Cs2MnBr4 in I4/mmm by r2SCAN+rVV10 (remark: not the ground state) => me* 1.15 m0
Mg2NbVO6 in R3 by r2SCAN+U => elastic stiffness constant C15 9.2 GPa
amorphous SiSrKOx (Si:Sr:K = 63:21:16) by r2SCAN+rVV10 (remark: a learned potential made the glass) => density 2.85 g/cc
La2Pd3CuSb4 in P-4m2 by DFT (r2SCAN) => average atomic basin volume of lanthanum from Bader analysis 23.6 Å³, average atomic basin volume of palladium from Bader analysis 21.3 Å³, average atomic basin volume of copper from Bader analysis 15.9 Å³, average atomic basin volume of antimony from Bader analysis 25.1 Å³
C13H18N2O in P21 by r2SCAN+rVV10 shifted to the HSE06 gap => refractive index n along [010] at λ = 589 nm 1.64, refractive index at 589 nm for light polarized along a 1.68, n(589 nm, E ⊥ ab) 1.76
ordered MgTe0.75Se0.25 in P-4m2 by r2SCAN+rVV10 => mean vibrational wavenumber of the Mg sublattice 232 cm^-1, mean vibrational wavenumber of the Te sublattice 95 cm^-1, mean vibrational wavenumber of the Se sublattice 127 cm^-1
Sr2CeNpS6 in P2_1/c by r2SCAN+rVV10 => local magnetic moment on Ce 0.05 μ_B, local magnetic moment on Np 2.89 μ_B
GaBiTe2 in R-3m by GAM => calculated band-gap energy 0.48 eV
Ni2SnSe3 in R-3m by r2SCAN+rVV10 => interband imaginary permittivity ε″ at 3 eV 11, interband imaginary permittivity ε″ at 5 eV 6.0
Hf2MnGa2 in C2/m by r2SCAN+SOC => orbital magnetic moment of manganese with spins along [302] -0.017 μ_B, Mn orbital magnetic moment (spin quantization axis along b) -0.017 μ_B
NaIn2As2 in R-3m by a learned potential, on a structure that the potential relaxed and DFT didn't => volume of the MLFF-optimized structure without DFT optimization 26.54 Å^3/atom, E_f (MLIP energy and geometry, not DFT-relaxed) -0.313 eV per atom, ΔE_MLIP vs. competing phases (MLIP-relaxed, not DFT-relaxed) 84 meV/atom
LaMg2NbN4 in Pmn2_1, Ca_{La} defect by r2SCAN with HSE06 band edges (remark: further charges may be stable) => zero-phonon line (ZPL) for electron capture at q = 0 3.10 eV, lattice relaxation energy for electron capture by the 0 charge state 0.37 eV, mean phonon energy ħω for electron capture at q = 0 61 meV, lower bound on the Huang–Rhys factor S for electron capture in charge state 0 6.1, classical barrier for nonradiative electron capture in the 0 charge state 4.98 eV, PL band maximum ħω_max for radiative capture of a CBM electron in charge state 0 2.73 eV
Al3B2As5 in R3m, ε_biax = +1.2% in the (10-10) plane by DFT (PBEsol) => lowest Γ-point phonon frequency excluding acoustic modes (imaginary reported as negative) 50.68 cm^-1
Sr3Ru2O7 in Ccce by DFT (r2SCAN) (remark: the magnetic order is undecided) => net spin moment 0.33 μB per atom
L12 TiZn3 by DFT (r2SCAN) => upper limit of the phonon spectrum 267 cm^-1, DOS-weighted average phonon frequency ωav 162 cm^-1, Debye temp. (from avg. phonon frequency) 311 K, largest gap in the phonon spectrum 38 cm^-1, zero-point vibrational energy 30.1 meV/atom, constant-volume specific heat capacity at 298 K 0.386 kJ/(kg K)
Sr2Ta2O7 in Cmcm by DFT (r2SCAN) => formation energy relative to the convex hull 0.0 meV/atom, cohesive energy per atom 6.91 eV per atom, density 6.99 g/cc, formation energy with SOC -3.328 eV per atom
Cs2GdScSe4 in P-3m1 by hybrid DFT (HSE06) => calculated smallest direct band-gap energy Eg,dir 2.44 eV
film of Fm-3m Pt (110) on P6_3mc CdBr2 (0001) [4H polytype] by r2SCAN+rVV10 with HSE06 band edges (remark: this method failed a lab check: a barrier's change between two metals on one substrate) => electron injection barrier 0.491 eV, hole injection barrier 3.40 eV
K-phase YSiO2N in C2/c, V_{N} defect, at (0.1, 0.34, 0.12), Wyckoff 8f by r2SCAN with HSE06 band edges (remark: further charges may be stable; By its imaginary polar vibration the perfect crystal would distort at 0 K, and these numbers are for the undistorted form) => zero-phonon line (ZPL) for electron capture at q = +3 4.17 eV, lattice relaxation energy for electron capture by the +3 charge state 2.21 eV, mean phonon energy ħω for electron capture at q = +3 56 meV, lower bound on the Huang–Rhys factor S for electron capture in charge state +3 39.6, classical barrier for nonradiative electron capture in the +3 charge state 0.43 eV, PL band maximum ħω_max for radiative capture of a CBM electron in charge state +3 1.96 eV
VSn2S5Se in Cm, 2D sheet, thickness 1 layer by rVV10 => cleavage energy Ecl 0.37 J/m2
RbGdTe2O8 in C2/c by r2SCAN shifted to the HSE06 gap => long-wavelength refractive index 1.92, high-frequency relative permittivity 3.68, 589 nm refractive index 1.96, long-wavelength Δn 0.027, birefringence Δn at 589 nm 0.035, Abbe's number 34
Li3PaI7 in Cm by r2SCAN+rVV10 => average atomic basin volume of lithium from Bader analysis 4.5 Å³, average atomic basin volume of protactinium from Bader analysis 22.5 Å³, average atomic basin volume of iodine from Bader analysis 53.8 Å³
CuCo4GaS8 (110) in F-43m, terminated by a half-occupied layer of S, with 2 Co beneath, from the bulk band edges by hybrid DFT (HSE06) => surface ionization potential 6.08 eV
ScZrZn4 in Immm by DFT (r2SCAN) => resistivity–mean free path product along the worst axis 14.8 ×10⁻¹⁶ Ω m²
CdSiP2 in I-42d, at 0.5 GPa by DFT (r2SCAN) => length of lattice vector a 5.683 angstrom, length of lattice vector c 10.45 angstrom, density 3.985 g/cc, average distance from each atom to its closest neighbor 2.327 angstrom, minimum first-shell distance around Si 2.249 angstrom, maximum distance from Si to its first-shell neighbors 2.249 angstrom; vs expt.: CdSiP2 (I-42d) at ambient pressure: density 3.97 g/cm³ (298 K, pycnometry); CdSiP2 (chalcopyrite, I-42d) at ambient pressure: a = 5.678, c = 10.431 Å (298 K)
Ba4Zr3O10 in I4/mmm, Zr vacancy, site 4e at 0 0 0.14, in the growth that favours it most by r2SCAN with HSE06 band edges (remark: further charges may be stable) => energy of defect formation with the Fermi level at the gap centre 2.40 eV
CH7N7O4 in Pc, at 1.5 GPa by HSE06+D3 => mean atomic volume 8.5 Å^3/atom; vs expt.: CH7N7O4 (Pc) at ambient pressure: volume 9.59 Å³/atom (293 K, diffraction)
CaCN2 in P2_1/c by DFT (r2SCAN) => average atomic basin volume of calcium from Bader analysis 12.9 Å³, average atomic basin volume of carbon from Bader analysis 6.6 Å³, average atomic basin volume of nitrogen from Bader analysis 18.4 Å³
Mn3CdN in Pm-3m by hybrid DFT (HSE06) (remark: not the ground state) => enthalpy of formation -0.16 eV per atom
K2PaNpS4 in P2/m by r2SCAN+rVV10 => abs(m_spin) on Pa (SOC) 1.06 μ_B, abs(m_spin) on Np (SOC) 3.58 μ_B
Rb4CdF6 in R-3c by DFT (r2SCAN) => me* 0.53 m0
ordered Ga0.75Al0.25N in Cm, negative charge carriers (e⁻) by PBEsol on HSE06 bands => drift mobility μd at T = 300 K 1400 cm²/Vs, μw (300 K) 160 cm²/Vs, D(300 K) 36 cm²/s, carrier momentum relaxation time τm at T = 300 K 190 fs, percent of resistivity from LA and TA phonons (rounded to the nearest 5%) 15, conductivity effective mass m*c at T = 300 K 0.24 m0